First-principles data

LiAlS2 (No. 1) was studied in DFT-r2SCAN, where its volume equals 19.7 Å³/atom.
hollandite TiO2 (I4/m) was studied in DFT-PBE, where its volume equals 13.2 Å³/atom. Measurements on TiO2 (P42/mnm) find a volume of 10.39 Å³/atom (diffraction).
KInBi2 (No. 140) was studied in r2SCAN+rVV10, where its volume equals 32.2 Å³/atom.
Within Tersoff (force field), ordered Si0.5Ge0.5 (No. 164) (+3.6% strain applied along the [0001] axis) is found to have a volume of 21.8 Å³/atom.
L12 Pt3Sn (Pm-3m) was studied in DFT-PBE, where its volume equals 16.7 Å³/atom. When Pt3Sn (Pm-3m) is measured, the volume is 16.00 Å³/atom (diffraction).
Sn3SF4 (R3) was studied in DFT-r2SCAN, where its volume equals 20.0 Å³/atom.
ScTlSe2 (No. 166) was studied in SevenNet-0 (machine-learned potential), where its volume equals 26.4 Å³/atom.
YRh2B2C (No. 139) was studied in DFT-r2SCAN, where its volume equals 12.2 Å³/atom.